crystal  symmetry  method  melting temperature Tm calculated with a foundation potential [K]  heat of fusion by a universal potential [kJ/mol]  ΔV/V on melting (uMLIP) [%]  experiment
NiPt₂In₆  #139  PET-OMat, by thermodynamic integration  837  133.2  2.4  -
B2 nickel monoaluminide (NiAl)  #221  PET-OMat, by thermodynamic integration  1874  56.6  10.5  melting point 1955 K (differential thermal analysis)
ScPtSi  #62  PET-MAD, by thermodynamic integration  2063  115.5  8.8  -
Sr3Zr2O7  I4/mmm  PET-MAD, by thermodynamic integration  2508  313  16.5  -